We ran Meep, on r2SCAN on hexagonal PrMgTl in P-62m and found that its WGP ER (λ = 248 nm) is 22.6 dB and its wire-grid transmission for the passed polarisation at 248 nm is 48 %.
We ran r²SCAN on hexagonal SiC in P63mc and found that its electronic contribution to the dielectric constant is 6.61, its ionic contribution to the dielectric constant is 3.32, its refraction index is 2.57, its optical anisotropy Δn is 0.041, its normal-incidence reflectance below the band gap is 0.194 and its clamped-ion polarisability is 3.21 Å³ per formula unit. Experimentally, SiC (moissanite, P63mc) has a size of the birefringence of 0.043 (synthetic). Experimentally, SiC (phase not stated) has an electronic permittivity of 6.7 (approximate). Experimentally, SiC (wurtzite, P63mc) has a refractive index of 2.654.
We ran r2SCAN+rVV10 on monoclinic LiAlTeSe in Cc and found that its b-axis electron effective mass is 0.36 m_e, its electron m* (∥ a) is 0.36 m_e and its electron effective mass perpendicular to the ab plane is 0.49 m_e.
We ran r²SCAN on Ni3GeP in Cm and found that its mean net atomic charge of Ni from Bader analysis is 0.07 e, its mean net atomic charge of Ge from Bader analysis is 0.13 e and its mean net atomic charge of P from Bader analysis is -0.33 e.
When Tm2GaGe in P21/m is calculated with r²SCAN, the bulk modulus is 86 GPa.
We ran MACE-MPA-0 (machine-learned potential) on cubic UPd4Sn in F-43m and found that its average volume per atom is 18.5 A^3/atom.
When orthorhombic BaAg2ZnSn in Imm2 is calculated with HSE06, the average volume per atom is 25.4 A^3/atom.
When the La_{Zr}–Nb_{Zr} center in monoclinic ZrO2 in P21/c is calculated with HSE06, the binding energy E_b for La_{Zr}^0 + Nb_{Zr}^+1 → (La_{Zr}-Nb_{Zr})^+1 (energy released on pairing) is 0.23 eV, the binding energy E_b for La_{Zr}^-1 + Nb_{Zr}^+1 → (La_{Zr}-Nb_{Zr})^0 (energy released on pairing) is 0.32 eV, the binding energy E_b for La_{Zr}^-1 + Nb_{Zr}^0 → (La_{Zr}-Nb_{Zr})^-1 (energy released on pairing) is 0.11 eV and the binding energy E_b for La_{Zr}^-1 + Nb_{Zr}^-1 → (La_{Zr}-Nb_{Zr})^-2 (energy released on pairing) is -0.07 eV.
When orthorhombic PrPtAl in Pnma is calculated with r²SCAN, the E_form is -1.11 eV per atom.
We ran r2SCAN with spin–orbit coupling on Th2Co17 in R-3m and found that its MAE density is 0.94 MJ/m³, its E_MCA is 0.084 meV per magnetic atom, its μ₀H_K is 1.9 T, its κ (magnetic hardness) is 0.86, its theoretical maximum energy product is 318 kJ/m³ and its magnetic polarization J (spin only) is 1.26 T. As measured, it has a magnetic anisotropy constant of -0.53 MJ/m³ (298 K) and a saturation moment per atom of 1.27 μB (Th2Zn17 type, 0 K).
We ran HSE06 on tetragonal Zr2Ti2GeSi in P4mm ((001) biaxial strain, ε = +1%) and found that its lowest zone-center optical phonon frequency (negative if imaginary) is 132.0 cm⁻¹.
We ran PET-MAD-S 1.6 (machine-learned potential) on tetragonal CaRuRhAs2 in I-4m2 and found that its average volume per atom is 18.5 A^3/atom.
When a C_{Sb} center in orthorhombic PtSiSb in Pbca is calculated with HSE06, the (-1/0) charge transition level above the VBM is 0.00 eV and the (-1/0) charge transition level below the CBM is 0.38 eV.
When C2N2Se3 in Pnma is calculated with LDA, the average volume per atom is 19.1 A^3/atom. Measurements on C2N2Se3 (Pnma) find a volume of 21.32 Å³/atom (125 K, diffraction).
When monoclinic Li5Cu(PO4)2 in Pm is calculated with r²SCAN, the energy above hull (E_hull) is 29 meV per atom, the E_coh is 4.93 eV per atom and the crystallographic density D_x is 3.04 g/cc.
We ran r²SCAN on orthorhombic Sr2Rh2ZnGa in Ibam and found that its plasma energy is 3.56 eV, its √⟨v_F²⟩ is 5.77 ×10⁵ m/s, its λ × ρ_0 is 24.2 ×10⁻¹⁶ Ω m², its lowest Drude plasma frequency is 1.96 eV, its ħω_p (max) is 4.14 eV and its resistivity–mean free path product along the best axis is 18.5 ×10⁻¹⁶ Ω m².
We ran r²SCAN on monoclinic SrMgIn in C2/m and found that its average volume per atom is 30.9 A^3/atom.
We ran r²SCAN on tetragonal Hf3In4 in P4/mbm and found that its E_form is -0.12 eV per atom.
We ran r²SCAN on Ca2IrSi2 in C2/m and found that its DOS at E_F with SOC is 0.35 per eV per atom and its cohesive energy including spin-orbit coupling is 4.74 eV per atom.
When K5Au4Cd4 in I4/m is calculated with r²SCAN, the shear modulus μ is 8 GPa and the Young's modulus is 23 GPa.
When monoclinic Mg6In5Ga in C2/m is calculated with r²SCAN, the plasma energy is 7.77 eV, the √⟨v_F²⟩ is 12.1 ×10⁵ m/s, the λ × ρ_0 is 10.4 ×10⁻¹⁶ Ω m², the lowest Drude plasma frequency is 6.86 eV, the ħω_p (max) is 8.19 eV and the resistivity–mean free path product along the best axis is 9.60 ×10⁻¹⁶ Ω m².
When HfRhCuZn in I-4m2 is calculated with r²SCAN, the mean imaginary part of the interband dielectric function from 800 to 2500 nm is 37.
When the 2D heterostructure Mo0.5W0.5S2/PtSe2 is calculated with HSE06 with r2SCAN's spin-orbit shift, the calculated band gap of PtSe2 is 1.74 eV and the calculated band gap of Mo0.5W0.5S2 is 2.05 eV.
We ran PET-OMat-S (machine-learned potential) on hexagonal Sr2Zn2SiGe in P-6m2 and found that its E_form is -0.48 eV per atom.
When tetragonal Zr2Pt2In in P4/mbm is calculated with r²SCAN, the shear modulus μ is 61.4 GPa, the Young's modulus is 163 GPa, the negative ratio of transverse to axial strain is 0.33, the crystallographic density D_x is 11.7 g/cc, the bulk modulus is 160 GPa and the universal elastic anisotropy index is 0.18.
When p-type transport in trigonal Na2BaMg(PO4)2 in P-3 is calculated with r2SCAN with spin–orbit coupling, the (PF/τ)_max (300 K) is 24 ×10¹⁰ W/(m K² s), the (PF/τ)_max (600 K) is 30 ×10¹⁰ W/(m K² s) and the (PF/τ)_max (900 K) is 30 ×10¹⁰ W/(m K² s).
When Fe3ZnSb8 in P2/m is calculated with r²SCAN, the number of electrons in occupied 5p states per Sb atom is 3.4 and the occupied Sb 5p band centre relative to E_F is -3.22 eV.
When the random-alloy phase of Zn0.625Mg0.375GeAs2 in I-42d is calculated with r²SCAN, the average volume per atom is 23.3 A^3/atom.
When NiGeRuO5 in P-1 is calculated with r2SCAN+U, the crystallographic density D_x is 5.87 g/cc and the energy relative to competing phases is 128 meV per atom.
When orthorhombic LaY2Co in Pnma is calculated with r²SCAN, the crystallographic density D_x is 5.70 g/cc, the energy relative to competing phases is 13 meV per atom, the E_coh is 4.27 eV per atom and the DOS at the Fermi level is 0.72 per eV per atom.
When triclinic La2NiPuO8 in P-1 is calculated with r2SCAN+U shifted to the HSE06 gap, the index of refraction at 589 nm along a principal axis tilted 39° from a is 2.20, the n(589 nm) at 38° from c is 2.60 and the index of refraction at 589 nm along a principal axis tilted 53° from a is 2.69.
When monoclinic Ag2PbMnF8 in P2/m is calculated with r2SCAN+U shifted to the HSE06 gap, the real part of the refractive index for E ∥ b at 589 nm is 2.03, the n(589 nm) nearly ⊥ bc is 2.05 and the n(589 nm) at 4° from c is 2.17.